DFT results

KNa<sub>2</sub>NpO<sub>5</sub> (potassium sodium neptunium oxide) [Immm] was studied in r2SCAN, where its formation energy equals -2.38 eV per atom.
Within PET-MAD-S 1.6 (machine-learned potential), ScGaAl<sub>2</sub>N<sub>4</sub> (scandium gallium aluminum nitride) [P4mm] is found to have an elastic constant C44 of 209.8 GPa, a Poisson's ratio (Hill average) of 0.203, a longitudinal speed of sound in a polycrystal of 9.614 km/s, a transverse speed of sound in a polycrystal of 5.866 km/s and an elastic Debye temperature of 914.6 K.
Within r2SCAN, TlRa<sub>2</sub>LaCu<sub>2</sub>O<sub>7</sub> [Pmm2] is found to have a Neel temperature of 172 K, a mean field temperature of 322 K, a Curie Weiss temperature of -312 K, a magnon bandwidth of 424 meV, a fastest magnon speed of 130 km/s and a slowest magnon speed of 6.0 km/s.
Within r2SCAN, Sr<sub>2</sub>RhGa<sub>3</sub> intermetallic [P6<sub>3</sub>/mmc] is found to have a volume of 21.4 Å³ per atom.
Within PET-OMat-S (machine-learned potential), CaZn<sub>4</sub>Si<sub>3</sub> (calcium zinc silicide) [P4/mmm] is found to have a lowest optical phonon at the zone centre (negative if imaginary) of 42.80 cm⁻¹.
Within r2SCAN+rVV10, CsTiP<sub>2</sub>S<sub>8</sub> [Cc] is found to have an energy above hull of 0.0 meV/atom, a cohesive energy of 3.95 eV/atom and a density of 2.58 g/cm³.
NaLiGa<sub>2</sub>Si<sub>4</sub>O<sub>12</sub> [C2] was studied in r2SCAN, where its mean Bader basin volume (Na) equals 7.5 Å³, its mean Bader basin volume (Li) equals 3.6 Å³, its mean Bader basin volume (Ga) equals 6.9 Å³, its mean Bader basin volume (Si) equals 2.7 Å³ and its mean Bader basin volume (O) equals 14.2 Å³.
In vacancy in zinc-blende InAs [F-43m] (in the growth that favours it most) was studied in r2SCAN+rVV10 with HSE06 band edges, where its formation energy with Fermi level at valence band top (charge +1) equals 2.10 eV, its formation energy with Fermi level at valence band top (charge 0) equals 2.53 eV and its formation energy with Fermi level at valence band top (charge -3) equals 4.24 eV.
Si<sub>25.8</sub>P<sub>6.5</sub>O<sub>67.7</sub> glass was studied in r2SCAN+rVV10 (remark: a learned potential made the glass), where its density equals 2.299 g/cm³, its Young's modulus equals 60.154 GPa, its mean coordination of the cations equals 4.026, its mean bond length equals 1.606 Å and its formation energy equals -2.803 eV/atom.
Within HSE06, the (116) surface of AgIn2AsTe2 [I-4m2] (ending in AgIn2AsTe2 over AgIn2AsTe2, from the bulk band edges) is found to have a surface ionization energy of 5.26 eV.
Holes in Hg4ZnTe5 [R3m] was studied in r2SCAN+SOC (remark: The undoped crystal's own electrons and holes change the coefficient by 10 μV/K or more up to 10¹⁹ per cm³ at 300 K, up to 10¹⁹ at 600 K and up to 10²⁰ at 900 K, and the second set's often at heavier doping and lower temperature too. Those values, of which some even have their sign reversed, hang on the overlap, and on giving electrons and holes the same relaxation time. r2SCAN can close a real gap), where its Seebeck coefficient at 900 K (doping 1e+18 per cm³) equals -57 μV/K, its Seebeck coefficient at 900 K (doping 1e+19 per cm³) equals -12 μV/K, its Seebeck coefficient at 900 K (doping 1e+20 per cm³) equals 154 μV/K and its Seebeck coefficient at 900 K (doping 1e+21 per cm³) equals 76 μV/K.
pyrargyrite silver thioantimonite was studied in r2SCAN+rVV10, where its volume equals 21.9 Å³ per atom. In the lab, it shows a volume of 21.94 Å³/atom (diffraction).